Simulation summary

iodide sodalite (Al3Na4Si3O12I) was studied in r2SCAN shifted to the HSE06 gap, where its RI (long-wavelength limit) equals 1.54, its optical dielectric constant equals 2.38, its index of refraction n for 589 nm light equals 1.56, its Vd equals 48, its photon energy hν at the 1 per micron onset of direct absorption equals 5.49 eV and its theoretical absorption threshold measured from the band-gap energy equals 0.02 eV.

LiRb4I5 (R-3m, #166) was studied in r2SCAN+rVV10, where its 4p-projected electron count per Rb site in the occupied bands equals 6.0, its normalized first moment of the occupied Rb 4p projected density of states about the VBM equals -9.56 eV, its 5p-projected electron count per I site in the occupied bands equals 5.7 and its normalized first moment of the occupied I 5p projected density of states about the VBM equals -0.69 eV.

MnHf4 (I4/m, #87) was studied in DFT (PBEsol), where its formation energy equals -0.05 eV atom⁻¹.

Within r2SCAN shifted to the HSE06 gap, Ba3Te4O11 (P-1, #2) is found to have a refractive index at 42° from [001] at a wavelength of 589 nm of 1.92, a n(589 nm) at 37° from the b axis of 1.99 and a RI at 589 nm (vibration direction 48° from a) of 2.04.

Hf3Ge2 (P4/mbm, #127) ((001) in-plane biaxial strain of -2.4%) was studied in hybrid DFT (HSE06), where its theoretical bandgap equals 0.00 eV. As measured, unstrained Hf3Ge2 (P4/mbm) has a band gap of 0 eV (metallic, no gap).

Y2Pt4Ge3Sb (P-4m2) was studied in DFT (r2SCAN), where its optical absorption per unit volume of a small spherical particle in water between 400 and 700 nm equals 18 μm²/μm³ and its optical absorption per unit volume of a small spherical particle in water between 700 and 1350 nm equals 7.0 μm²/μm³.

Within DFT (r2SCAN), Cd4Au4K5 (I4/m, #87) is found to have a modulus of rigidity of 8 GPa and a Young's modulus (Y) of 23 GPa.

Within DFT (PBEsol), Ga2Cu4AgLiS8 (Amm2, #38) ((010) in-plane biaxial strain of +2%) is found to have a DOS near EF (about ±0.4 eV) of 0.625 states/eV per atom, an E_strained − E_unstrained of 4.069 meV per atom and an average in-plane stress (σxx + σyy)/2 (tensile > 0) of 1.809 GPa.

Within HSE06 with spin–orbit coupling, p-type transport in spinel Zr3N4 is found to have a max. power factor/τ (T = 300 K) of 26 ×10¹⁰ W/(m K² s), a max. power factor/τ (T = 600 K) of 76 ×10¹⁰ W/(m K² s) and a max. power factor/τ (T = 900 K) of 110 ×10¹⁰ W/(m K² s).

MoW2Te2Se4 (P3m1, #156) was studied in r2SCAN+rVV10, where its hole effective mass in the ab plane equals 0.58 m0.

C10H16O10Zn (P-1, #2) was studied in r2SCAN+rVV10, where its 3d-projected electron count per Zn site in the occupied bands equals 10, its normalized first moment of the occupied Zn 3d projected density of states about the VBM equals -4.76 eV, its 1s-projected electron count per H site in the occupied bands equals 0.5, its normalized first moment of the occupied H 1s projected density of states about the VBM equals -6.97 eV, its 2p-projected electron count per C site in the occupied bands equals 2.5 and its normalized first moment of the occupied C 2p projected density of states about the VBM equals -5.70 eV.

C2H7N3O2 (P-1, #2) (P = 1 GPa) was studied in r2SCAN+D3(BJ), where its atomic volume equals 7.3 A^3/atom. Measurements on C2H7N3O2 (P-1) at ambient pressure find a volume of 7.98 Å³/atom (293 K, diffraction).

Within r2SCAN+U, Mo3Zn2O8 (P63mc, #186) is found to have an optical dielectric constant of 6.17, a lattice contribution to the static dielectric constant of 7.22, a refractive index n of 2.48, a birefringence δ of 0.552, a sub-bandgap reflectance of 0.181 and an electronic dipole polarizability of 21.6 Å³ per formula unit.

NiAuO2 (P63/mmc) was studied in r2SCAN+U, where its DOS at the Fermi level (SOC included) equals 0.56 per eV per atom.

tetragonal NbYO4 (I41/a, #88) was studied in hybrid DFT (HSE06), where its atomic volume equals 12.3 A^3/atom. When NbYO4 (C2/c) is measured, the volume is 12.22 Å³/atom (diffraction).

Within HSE06 with spin–orbit coupling, n-type carriers in C6H4N10S2Zn (C2/c, #15) is found to have a Seebeck coefficient S at room temperature and doping concentration 1e+18 cm⁻³ of -600 μV K⁻¹, a Seebeck coefficient S at room temperature and doping concentration 1e+19 cm⁻³ of -402 μV K⁻¹, a Seebeck coefficient S at room temperature and doping concentration 1e+20 cm⁻³ of -212 μV K⁻¹ and a Seebeck coefficient S at room temperature and doping concentration 1e+21 cm⁻³ of -68 μV K⁻¹.

Within r2SCAN+rVV10 with HSE06 band edges, P63mc GaN(10-10) on P42/nmc ZrO2(101), fit 2 is found to have a valence band offset of GaN with respect to ZrO2 of 2.05 eV and a conduction band offset of GaN with respect to ZrO2 of -0.444 eV. In experiments on the interface of GaN with ZrO2, the valence band offset is 1 eV (GaN's edge is the higher, film, ZrO2 by atomic layer deposition, XPS) and the conduction band offset is 1.2 eV (ZrO2's edge is the higher, film, ZrO2 by atomic layer deposition, XPS).

WNb (Cmmm) was studied in SCAN (remark: doubtful: it includes the strain energy of another functional's geometry), where its formation energy equals -0.05 eV atom⁻¹.

Sulfur-site phosphorus (P_S) in B1 SrS was studied in DD-RSH-CAM (remark: further charges may be stable), where its trap level Et − Ev (3+/1+) equals 1.10 eV, its trap depth Ec − Et (3+/1+) equals 3.18 eV, its trap level Et − Ev (1+/0) equals 1.12 eV, its trap depth Ec − Et (1+/0) equals 3.15 eV, its trap level Et − Ev (0/1-) equals 2.17 eV and its trap depth Ec − Et (0/1-) equals 2.11 eV.

Within r2SCAN+rVV10, Ga2Mn2Se5 (P-3m1, #164) (600 K) is found to have a median mean free path of heat-carrying phonons of 9.7 nm, a median vg of heat-carrying phonons of 1.9 km s⁻¹ and a median phonon lifetime (heat-carrying modes) of 5.1 ps.

ZnPt2TiLa (I-4m2, #119) was studied in DFT (r2SCAN), where its atomic volume equals 19.8 A^3/atom.

Within DFT (r2SCAN), Ga3Cm(BO3)4 (R32, #155) is found to have a ΔE_hull of 6 meV per atom, an E_coh per atom of 6.12 eV atom⁻¹, a ρ_calc of 5.88 g cm⁻³, a total magnetic moment of 7 μB per formula unit and an E_form (SOC) of -2.555 eV atom⁻¹.

YSi (P21/m, #11) was studied in AM05, where its DOS near EF (about ±0.4 eV) equals 0.547 states/eV per atom.

Ca(HSeO4)2·H2O (P21/c, #14) was studied in r2SCAN+rVV10, where its bandgap pressure coefficient αP equals 9.1 meV/GPa, its theoretical volume deformation potential of the band gap aV equals -0.34 eV, its theoretical dE_g^dir/d ln V equals -0.34 eV and its bulk modulus equals 37.2 GPa.